Simulation summary

Sn2Hf6Si [P-62m] | r2SCAN | volume: 20.9 Å3/atom
K2NiF4-type Ca2GeO4 [I4/mmm], -1.5% biaxial strain in the (001) plane | LDA | volume: 11.2 Å3/atom; vs experimental value: unstrained Ca2GeO4 (Pnma): volume = 14.46 Å³/atom (295 K, diffraction)
ordered Mg0.2Cd0.8Se [I-4] | HSE06 | volume: 28.4 Å3/atom
Cu4Au5 [I4/mmm] | MACE-MPA-0 (machine-learned potential) | volume: 15.6 Å3/atom